Q: What does HSE06 + SOC give for holes in zircon-type ScAsO4 (I41/amd)?
A: The Seebeck coefficient at 300 K (doping 1e+18 per cm³) is 695 μV/K, the Seebeck coefficient at 300 K (doping 1e+19 per cm³) is 498 μV/K, the Seebeck coefficient at 300 K (doping 1e+20 per cm³) is 306 μV/K and the Seebeck coefficient at 300 K (doping 1e+21 per cm³) is 147 μV/K.

Task: estimate the DFT-r2SCAN result for La₃Co₂(CN)₂N (#139).
Answer: absorption of a small sphere in water (400 to 700 nm) 14 μm²/μm³ and absorption of a small sphere in water (700 to 1350 nm) 7.7 μm²/μm³

Q: What does DFT-HSE06 give for SrHg₄F₁₂ (#204)?
A: The sizes of the largest moments within atomic spheres (Hg) is 0.18 μB and the sizes of the largest moments within atomic spheres (F) is 0.12 μB.

Task: estimate the r2SCAN + SOC result for positive charge carriers (holes) in Ba₂MgSeO₆ (#225).
Answer: Seebeck coefficient at 300 K (doping 1e+18 per cm³) 751 μV/K, Seebeck coefficient at 300 K (doping 1e+19 per cm³) 552 μV/K, Seebeck coefficient at 300 K (doping 1e+20 per cm³) 356 μV/K and Seebeck coefficient at 300 K (doping 1e+21 per cm³) 168 μV/K

Task: estimate the PET-MAD-S 1.6 (machine-learned potential) result for HfNbSi₂C₄ (#6) (superlattice with 1/1 periodicity).
Answer: energy of formation -0.15 eV/atom

Task: estimate the r2SCAN+rVV10 result for LaBiIn2Se4 (P2/m).
Answer: bulk over shear modulus 2.02, longitudinal sound speed 3.24 km/s, transverse sound speed 1.77 km/s, mean sound speed 1.97 km/s, Debye temperature 189 K and minimum lattice thermal conductivity 0.39 W/(m K)

Task: estimate the DFT-r2SCAN result for Rb₂CoAgH₆ (#164).
Answer: electrons per atom (filled shells, Rb 4p) 6.0, band centre from the valence band top (filled shells, Rb 4p) -10.96 eV, electrons per atom (filled shells, Co 3d) 8.0, band centre from the valence band top (filled shells, Co 3d) -0.74 eV, electrons per atom (filled shells, Ag 4d) 9.8 and band centre from the valence band top (filled shells, Ag 4d) -3.30 eV

Task: estimate the rVV10 result for 1T-TaSe2 (P-3m1).
Answer: volume 22.8 Å³/atom
In the lab, TaSe2 (P63/mmc) shows a volume of 21.75 Å³/atom (diffraction).

Q: What does DFT-r2SCAN give for TiPd3Sn (Cmcm)?
A: The mean Bader charge (Ti) is 1.51 e, the mean Bader charge (Pd) is -0.69 e and the mean Bader charge (Sn) is 0.55 e.

Q: What does DFT-r2SCAN give for Sc₃HfZr₂ (#59)?
A: The reflectance (450 nm) is 47 %, the reflectance (550 nm) is 53 %, the reflectance (633 nm) is 58 % and the reflectance (650 nm) is 59 %.

Task: estimate the r2SCAN+U+rVV10 result for Rb3Cd2MnCl9 (P-3m1).
Answer: energy above hull 16 meV/atom and density 3.51 g/cm³

Task: estimate the r2SCAN+rVV10 with HSE06 band edges result for interstitial O (Oᵢ) in strontium selenite (#14) (at the defect's most favorable μ limit) (remark: further charges may be stable).
Answer: formation energy with Fermi level in mid gap 0.91 eV

Q: What does DFT-r2SCAN give for Sn₂Pb₃Si₃ (#38) (remark: doubtful: the cell and its end members may not have kept one structure)?
A: The energy of mixing from Sn5Si3 and Pb5Si3 in the Amm2 structure is 41.41 meV/atom.

Task: estimate the DFT-r2SCAN result for Cs₂OsH₇ (#15).
Answer: energy above hull 53 meV/atom, cohesive energy 2.77 eV/atom, density 4.43 g/cm³ and formation energy with spin-orbit coupling -0.185 eV/atom

Task: estimate the DFT-r2SCAN result for Cu2MgSiSeS3 (Cm).
Answer: electronic permittivity 6.32, ionic permittivity 2.18, refractive index 2.51, birefringence 0.110, reflectance below the gap 0.186 and electronic polarisability 23.6 Å³ per formula unit

Q: What does DD-RSH-CAM give for antisite vanadium on the Sc sublattice in ScVO₂(SeO₃)₂ (#14) (remark: further charges may be stable)?
A: The transition level above valence band (+1/0) is 1.82 eV, the transition level below conduction band (+1/0) is 3.93 eV, the transition level above valence band (0/-1) is 2.68 eV and the transition level below conduction band (0/-1) is 3.07 eV.

Task: estimate the r2SCAN+rVV10 result for SrEuTe₂ (#166).
Answer: absorption of a small sphere in water (400 to 700 nm) 2.8 μm²/μm³ and absorption of a small sphere in water (700 to 1350 nm) 2.2 μm²/μm³

Q: What does r2SCAN+D3(BJ) give for rhenium hexafluoride (#148) (1 GPa)?
A: The volume is 13.1 Å³/atom.

Task: estimate the DFT-r2SCAN result for the (100) surface of LaOs4B4 (P42/n) (ending in half a plane of La over Os).
Answer: surface energy 2.40 J/m2

Task: estimate the DFT-r2SCAN result for La2Ni2Sn (P4/mbm).
Answer: energy of formation -0.51 eV/atom

Task: estimate the DFT-r2SCAN result for YCoGa₃Ge (#107).
Answer: electrons per atom (filled shells, Ga 4p) 2.0, band centre from the Fermi level (filled shells, Ga 4p) -3.85 eV, electrons per atom (filled shells, Ge 4s) 1.3, band centre from the Fermi level (filled shells, Ge 4s) -8.70 eV, electrons per atom (filled shells, Ge 4p) 2.8 and band centre from the Fermi level (filled shells, Ge 4p) -3.23 eV

Q: What does r2SCAN+rVV10 give for BaSr₃Cu₂ (#12)?
A: The magnetisation is 0.015 T and the spin polarisation at Fermi level is 10 %.

Q: What does DFT-r2SCAN give for Hf₆Sb₂As (#189)?
A: The states at Fermi level with spin-orbit coupling is 0.84 per eV per atom.

Task: estimate the DFT-r2SCAN result for Co3Ir (Pmm2) (remark: metallic, and in good metals electrons carry most of the heat).
Answer: electronic thermal conductivity by Wiedemann Franz at 300 K (PBEsol) 43 W/(m K), bulk over shear modulus 2.43, longitudinal sound speed 5.22 km/s, transverse sound speed 2.69 km/s, mean sound speed 3.01 km/s, Debye temperature 394 K and minimum lattice thermal conductivity 1.1 W/(m K)

Q: What does r2SCAN with HSE06 band edges give for a Mg atom occupying an Al lattice site (Mg_Al) in hexagonal strontium aluminate (#173) (6c site (0.02, 0.34, 0.7), most favorable growth conditions for this defect)?
A: The formation energy with Fermi level at valence band top (charge +1) is 1.35 eV, the formation energy with Fermi level at valence band top (charge 0) is 2.04 eV and the formation energy with Fermi level at valence band top (charge -1) is 3.81 eV.

Task: estimate the DFT-r2SCAN result for CrRu₂Zn (#123).
Answer: states at the Fermi level 0.80 per eV per atom

Task: estimate the PBEsol+D3(BJ) result for a (001)-oriented slab of AuCuIn (thickness t ≈ 14 Å (ordered-cell indices), Sn substitution at the outermost In sites).
Answer: calculated band gap 0.00 eV

Q: What does DFT-r2SCAN give for TiMnCo₄Sn₂ (#123) (superlattice with 1/1 periodicity)?
A: The bulk modulus is 172 GPa.

Q: What does r2SCAN+rVV10 give for RbTlB₂Br₈ (#148)?
A: The volume is 30.4 Å³/atom.

Q: What does DFT (LDA) give for YScIn₂N₄ (#123) (remark: doubtful)?
A: The lowest optical phonon at the zone centre (negative if imaginary) is -151.7 cm⁻¹.

Q: What does r2SCAN+rVV10 give for N2O4 (P-1)?
A: The calculated least direct gap is 2.76 eV.

Task: estimate the r2SCAN+rVV10 result for a-Sb–S (43 at.% Sb and 57 at.% S) (remark: a learned potential made the glass).
Answer: harmonic heat capacity (100 K) 0.224 J/(g K), harmonic heat capacity (150 K) 0.276 J/(g K), harmonic heat capacity (200 K) 0.304 J/(g K), harmonic heat capacity (250 K) 0.319 J/(g K), harmonic heat capacity (300 K) 0.329 J/(g K) and harmonic heat capacity (400 K) 0.339 J/(g K)